formula & symmetry & case & expt. & theory & remark & result \\
\hline
non-crystalline Hf22.9La17.2O36.5N23.4 & - & - & - & r²SCAN & a learned potential made the glass & εs 23.9 \\
Ag3 Ca1 In1 (100) & I4mm & 8.2 Å thick & - & GGA-PBEsol & - & work function 3.79 eV \\
C5H8Cu2N4 & Pna2_1 & - & - & r2SCAN+rVV10 shifted to the HSE06 gap & - & refractive index for 589 nm light polarised parallel to the a-axis 1.89; index of refraction for b-polarized light (589 nm) 1.81; real part of the refractive index for E ∥ c at 589 nm 1.90 \\
Fe1 Ir1 Ni1 Zn1 & I-4m2 & - & - & r2SCAN+SOC & - & magnetic anisotropy energy density 3.15 MJ/m³; magnetocrystalline anisotropy (MCA) 0.50 meV per magnetic atom; magnetocrystalline anisotropy field μ₀H_A 8.0 T; magnetic hardness parameter √(K/(μ₀M_s²)) 2.02; theoretical maximum energy product 194 kJ/m³; μ₀M_spin 0.99 T \\
Cr1 N2 W1 & Cm & vanadium dopant on a Cr site, substitution level 1/8 & - & SOGGA & - & density of states N(E) averaged over approximately EF ± 0.4 eV 0.471 states/eV per atom; spin polarization near the Fermi level 1.22 %; net spin magnetisation per cell 1.309 μ_B; largest atomic spin magnetic moment 2.388 μ_B \\
Sb6 Sn2 Sr5 & Pbam & - & - & r2SCAN+rVV10 & - & theoretical minimum vertical band gap in the presence of SOC 0.11 eV \\
K2NiF4-type Sr2CoO4 & - & - & - & r2SCAN+U & - & hyperbolic bandwidth 0.75 eV; absorptive part ε2 of the interband dielectric function averaged from 800 to 2500 nm 1.4 \\
Li3AmO4 & I4/mmm & - & - & r²SCAN & - & energy above the convex hull 0.0 meV per atom; cohesive energy (E_coh) 4.67 eV atom⁻¹; density 6.72 g cm⁻³; E_form (SOC) -2.444 eV atom⁻¹ \\
non-crystalline Al3NO3 & - & H dopant on an O site (H_O), mean of the individual site values & - & HSE & this method failed its lab check in oxides; a learned potential made the glass & (+/0) charge transition level above the VBM 4.01 eV; (+/0) charge transition level below the CBM 0.56 eV; (0/−) charge transition level above the VBM 3.28 eV; (0/−) charge transition level below the CBM 1.29 eV; (+/−) charge transition level above the VBM 3.64 eV; (+/−) charge transition level below the CBM 0.93 eV \\
O5 Si1 Zn2 & Imm2 & - & - & r²SCAN & - & Pugh ratio (K/G) 3.14; longitudinal acoustic velocity 6.24 km/s; transverse acoustic velocity 2.95 km/s; average speed of sound 3.32 km/s; Debye temperature TD 414 K; κL,min 1.2 W/(m K) \\
Bi2Ru2O7 & Fd-3m & - & - & r²SCAN & One compound that might be among its lowest competing phases, Bi15Ru16O55 (from the Materials Project, space group Cm, with 172 atoms in its primitive cell), went uncalculated, so the energy above the hull may be too low & energy above the convex hull 8 meV per atom \\
ZrSiS & P4/nmm & - & band gap = 0 eV (tetragonal layered, metallic, no gap) & HSE & - & theoretical band-gap energy 0.00 eV \\
TaNi6Cu5 & P2/m & - & - & r²SCAN & - & Ta-5d N(EF) per eV per Ta atom 0.54; Ni-3d N(EF) per eV per Ni atom 0.46; Cu-3d N(EF) per eV per Cu atom 0.14 \\
Al2 O5 Si1 & Pnnm & Mn dopant on an Al site (Mn_Al), on the 4e position, fractional coordinates 0, 0, 0.24 & - & r2SCAN with HSE06 band edges & - & ZPL position for hole capture by a center of charge -1 4.46 eV; lattice relaxation energy for hole capture by the -1 charge state 1.50 eV; avg. phonon energy (h⁺ capture at q = -1) 77 meV; lower bound on the HR factor for hole capture at charge -1 19.4; classical hole capture barrier (q = -1) 1.47 eV; Eem (radiative h⁺ capture, initial charge -1) 2.97 eV \\
Co1 Si4 & I4/mmm & - & - & r²SCAN & - & Drude plasma energy ħΩ_p 5.39 eV; root-mean-square Fermi velocity 8.48 ×10⁵ m/s; ρ·λ 15.6 ×10⁻¹⁶ Ω m²; lowest free-carrier plasma energy 3.48 eV; Drude plasma energy (maximum over directions) 6.12 eV; product of resistivity and electron mean free path along the most favourable axis 12.7 ×10⁻¹⁶ Ω m² \\
NaCdVO4 & Cmcm & - & - & HSE & - & theoretical band-gap energy 4.70 eV \\
Pnma CaZrO3(001) on a F-43m CdTe(110) substrate & - & - & - & r2SCAN+rVV10 & - & work of separation 0.501 J m-2; shortest distance across the interface 2.23 Å; interfacial dipole shift -0.751 eV \\
Au8 Ta1 Ti1 & Cmmm & - & - & r²SCAN & - & formation enthalpy -0.13 eV atom⁻¹ \\
I4_1/a ZrGeO4(001) on Fm-3m SnTe(100) & - & - & - & r2SCAN+rVV10 with HSE06 band edges & - & valence band offset ΔEv (positive if lower in SnTe) -4.82 eV; conduction band offset ΔEc (positive if lower in SnTe) 0.749 eV \\
Ge3 Lu5 (11-22) & P6_3/mcm & - & - & r²SCAN & - & work function 3.48 eV \\
Cs2MnF2Br4 & I4/mmm & on the lattice of Cs2MnF2Cl4 & - & PBEsol+DMFT & - & largest persistent d-electron local moment in the paramagnet 3.216 μ_B; maximum equal-time d-shell moment 3.404 μ_B \\
non-crystalline TeO2 & - & Ag interstitial defect (Ag_i) & - & HSE & this method missed its lab check; a learned potential made the glass; only 2 of 6 sites gave a value & σ[ε_vert(+1→0) − E_VBM] over sites 0.05 eV \\
CaNi4P2 & P42/mnm & - & - & r²SCAN & - & σ_abs/V for a small spherical nanoparticle in water at λ = 400–700 nm 23 μm²/μm³; σ_abs/V for a small spherical nanoparticle in water at λ = 700–1350 nm 5.9 μm²/μm³ \\
As1 F1 Te1 & P3m1 & - & - & r2SCAN+D3(BJ) & - & theoretical band-gap energy 1.05 eV \\